Calculated properties

Calculations on zinc-blende MgSe (F-43m) (+2.25% biaxial strain in the (111) plane) with r2SCAN yield a cell parameter a of 5.995 angstrom, a mass density of 3.187 g/cm³, a ⟨dNN⟩ of 2.577 angstrom, a distance from magnesium to the closest atom in its first coordination shell of 2.577 angstrom, a distance from Mg to its farthest first-shell neighbor of 2.603 angstrom and a lattice strain perpendicular to the (111) planes of -1.693 %. When unstrained MgSe (phase not stated) is measured, the density is 4.21 g/cm³. With PBEsol, we obtain for a (11-20) film of ordered Mg0.25Cd0.5Hg0.25Te (about 9 Å thick) a cell parameter a of 7.948 angstrom, a lattice parameter b of 15.17 angstrom, a ⟨dNN⟩ of 2.758 angstrom and a thickness d from the bottommost to the topmost atom of 7.457 angstrom. Calculations on Pt2PdSi4 (R-3m) with r2SCAN yield a cell parameter a of 3.856 angstrom, a lattice parameter c of 25.98 angstrom, a mass density of 9.069 g/cm³, a ⟨dNN⟩ of 2.483 angstrom, a distance from silicon to the closest atom in its first coordination shell of 2.402 angstrom and a distance from Si to its farthest first-shell neighbor of 2.706 angstrom. With HSE06+D3, we obtain for green phase CuTm2BaO5 a cell parameter a of 11.891 angstrom, a lattice parameter b of 5.539 angstrom and a lattice parameter c of 6.959 angstrom. As measured, CuTm2BaO5 (Pnma) has a = 12.101, b = 5.628, c = 7.079 Å (diffraction, on the paper's own axes). Calculations on Sn2LiAs2 (R-3m) with AM05 yield a cell parameter a of 3.982 angstrom and a lattice parameter c of 25.160 angstrom. With PBEsol, we obtain for the point defect Cl(S) in ZnCu2SiS2Se2 (C2) (6.25% Cl) (remark: doubtful: the cells may differ in a second way, such as a distortion that only some of them made, so their differences needn't come from the stated change) a cell parameter a of 11.89 angstrom, a lattice parameter b of 5.380 angstrom, a lattice parameter c of 5.385 angstrom, a ⟨dNN⟩ (dopant site, 4-fold coordination) of 2.668 angstrom and a change in cell volume per atom of 1.267 %. Calculations on A15 Mo3Si (Pm-3n) with revTPSS yield a cell parameter a of 4.869 angstrom. Measurements on it find a = 4.89 Å. Calculations on Fe2Zr2CSi2 (C2/m) with PBEsol yield a cell parameter a of 10.02 angstrom, a lattice parameter b of 3.689 angstrom, a lattice parameter c of 6.384 angstrom, a mass density of 6.459 g/cm³, a ⟨dNN⟩ of 2.075 angstrom and an angle β between the conventional lattice vectors a and c of 127.9 deg. With r2SCAN, we obtain for Cu3AgNi (Imm2) (+1.5% biaxial strain in the (001) plane) a cell parameter a of 2.744 angstrom, a lattice parameter b of 3.350 angstrom, a lattice parameter c of 13.62 angstrom, a mass density of 9.473 g/cm³, a ⟨dNN⟩ of 2.510 angstrom and a distance from silver to the closest atom in its first coordination shell of 2.662 angstrom. With PBEsol, we obtain for Sr4Sb2O (I4mm) (+1% uniaxial strain along [001]) a cell parameter a of 4.908 angstrom, a lattice parameter c of 17.37 angstrom, a mass density of 4.842 g/cm³, a ⟨dNN⟩ of 2.851 angstrom, a distance from oxygen to the closest atom in its first coordination shell of 2.464 angstrom and a distance from O to its farthest first-shell neighbor of 2.617 angstrom. With r2SCAN, we obtain for the point defect Y(Nb) in rock-salt niobium monocarbide (Fm-3m) (1 in 27) a cell parameter a of 4.499 angstrom, a ⟨dNN⟩ (dopant site, 6-fold coordination) of 2.344 angstrom and a change in cell volume per atom of 1.150 %. Calculations on Na2Sc2As2O (I4/mmm) (+1.2% uniaxial strain along [001]) with r2SCAN yield a cell parameter a of 4.293 angstrom, a lattice parameter c of 15.30 angstrom, a mass density of 3.553 g/cm³, a ⟨dNN⟩ of 2.517 angstrom, a distance from scandium to the closest atom in its first coordination shell of 2.147 angstrom and a distance from Sc to its farthest first-shell neighbor of 2.147 angstrom. Calculations on TeS (P1) (-2% biaxial strain in the (001) plane) with PBEsol yield a cell parameter a of 3.985 angstrom, a lattice parameter b of 4.093 angstrom, a lattice parameter c of 10.62 angstrom, a mass density of 5.211 g/cm³, a ⟨dNN⟩ of 2.392 angstrom and a distance from tellurium to the closest atom in its first coordination shell of 2.520 angstrom. With r2SCAN, we obtain for the point defect Zn(Cd) (site 1 of 3) in Cd6S5Se (P-4m2) (1 in 12) a cell parameter a of 4.161 angstrom, a lattice parameter c of 17.64 angstrom, a ⟨dNN⟩ (dopant site, 4-fold coordination) of 2.360 angstrom and a change in cell volume per atom of -2.135 %. Calculations on the point defect Pd(Cd) in rock-salt cadmium sulphide (1 in 27) with r2SCAN yield a cell parameter a of 5.454 angstrom, a ⟨dNN⟩ (dopant site, 6-fold coordination) of 2.631 angstrom and a change in cell volume per atom of 0.011 %. With r2SCAN, we obtain for Nb2Ni (Fmmm) (Fmm2 order) a cell parameter a of 3.558 angstrom, a lattice parameter b of 4.191 angstrom, a lattice parameter c of 12.38 angstrom, a mass density of 8.796 g/cm³ and a ⟨dNN⟩ of 2.609 angstrom. Calculations on Mo2W3Ta3 (Amm2) with r2SCAN yield a cell parameter a of 4.526 angstrom, a lattice parameter b of 9.081 angstrom and a lattice parameter c of 6.409 angstrom. With r2SCAN+D4, we obtain for TlHgCl3 (Pnma) a cell parameter a of 9.106 angstrom, a lattice parameter b of 4.322 angstrom and a lattice parameter c of 14.246 angstrom. In the lab, TlHgCl3 (Pnma) shows a = 9.16, b = 4.355, c = 14.04 Å (powder X-ray diffraction, on the paper's own axes). Calculations on ZrWS2Se2 (P3m1) with r2SCAN+rVV10 yield a cell parameter a of 3.521 angstrom, a lattice parameter c of 12.24 angstrom, a mass density of 6.282 g/cm³ and a ⟨dNN⟩ of 2.555 angstrom. Calculations on VPd2 (Immm) (-1% biaxial strain in the (010) plane) with r2SCAN yield a cell parameter a of 2.693 angstrom, a lattice parameter b of 3.823 angstrom, a lattice parameter c of 8.173 angstrom, a mass density of 10.41 g/cm³, a ⟨dNN⟩ of 2.677 angstrom and a distance from palladium to the closest atom in its first coordination shell of 2.669 angstrom. Measurements on VPd2 (Immm) find a = 2.75, b = 3.751, c = 8.25 Å (diffraction, on the paper's own axes). Calculations on a (10-11) film of YSi2 (about 8 Å thick) with PBEsol yield a cell parameter a of 4.071 angstrom, a lattice parameter b of 10.50 angstrom, a ⟨dNN⟩ of 2.550 angstrom and a thickness d from the bottommost to the topmost atom of 6.268 angstrom. Calculations on Li2AuSb (F-43m) with r2SCAN yield a cell parameter a of 6.544 angstrom, a mass density of 7.883 g/cm³, a ⟨dNN⟩ of 2.834 angstrom and a mean separation ⟨d⟩ between gold and its 8 closest neighbors of 2.834 angstrom. In the lab, it shows a = 6.442 Å (Li2EX series). With HSE06, we obtain for Cd3Zn2STe4 (Cm) a cell parameter a of 14.66 angstrom, a lattice parameter b of 4.419 angstrom, a lattice parameter c of 10.82 angstrom, a mass density of 5.494 g/cm³, a ⟨dNN⟩ of 2.616 angstrom and an angle β between the conventional lattice vectors a and c of 119.4 deg. With r2SCAN+rVV10, we obtain for Pb2SnFeO6 (R3) a cell parameter a of 5.277 angstrom, a lattice parameter c of 19.03 angstrom, a mass density of 7.434 g/cm³ and a ⟨dNN⟩ of 2.014 angstrom. Calculations on the point defect Zn(Cd) in CsNiCl3-type caesium cadmium bromide (1 in 12) with HSE06 yield a cell parameter a of 7.832 angstrom, a lattice parameter c of 6.825 angstrom, a ⟨dNN⟩ (dopant site, 6-fold coordination) of 2.655 angstrom and a change in cell volume per atom of -0.673 %. Calculations on Bi3TeO9B (P6_3) with PBEsol yield a cell parameter a of 8.822 angstrom and a lattice parameter c of 5.780 angstrom. Measurements on it find a = 8.751, c = 5.898 Å (293 K, diffraction). Calculations on Sc substituting for Ta (next to 6 Nb and 2 Ta) in Ta3Nb13 (Amm2) (1 in 6) with r2SCAN yield a cell parameter a of 6.618 angstrom, a lattice parameter b of 9.365 angstrom, a lattice parameter c of 9.372 angstrom, a ⟨dNN⟩ (dopant site, 8-fold coordination) of 2.926 angstrom and a change in cell volume per atom of 0.687 %. With r2SCAN, we obtain for AgAu4 (I4/mmm) (remark: doubtful: the k-mesh, or the interpolation on it, may be too coarse) a cell parameter a of 2.890 angstrom and a lattice parameter c of 20.90 angstrom. Calculations on Bi substituting for Se in MnSe (P4/nmm) (1 in 16) with r2SCAN+rVV10 yield a cell parameter a of 4.197 angstrom, a lattice parameter c of 5.362 angstrom, a ⟨dNN⟩ (dopant site, 4-fold coordination) of 2.826 angstrom and a change in cell volume per atom of 1.442 %. With r2SCAN, we obtain for MoNi6Al (P4/mmm) a cell parameter a of 3.560 angstrom, a lattice parameter c of 7.113 angstrom, a mass density of 8.753 g/cm³ and a ⟨dNN⟩ of 2.515 angstrom. With HSE06, we obtain for TeSe3O (P1) a cell parameter a of 4.509 angstrom, a lattice parameter b of 6.480 angstrom, a lattice parameter c of 10.45 angstrom, a mass density of 4.295 g/cm³, a ⟨dNN⟩ of 2.162 angstrom and a distance from tellurium to the closest atom in its first coordination shell of 1.825 angstrom. Calculations on the point defect Si(O) in zircon-type gadolinium vanadate (4.17% Si) with PBEsol yield a cell parameter a of 7.184 angstrom, a lattice parameter c of 6.484 angstrom, an average distance from the dopant site to its nearest neighbor of 1.762 angstrom and a change in cell volume per atom of 2.873 %.